Task: give the experimental result for NaOsF6 (R-3, hexagonal axes, 24 atoms per cell, powder XRD).
Answer: conventional cell volume 367.1 Å³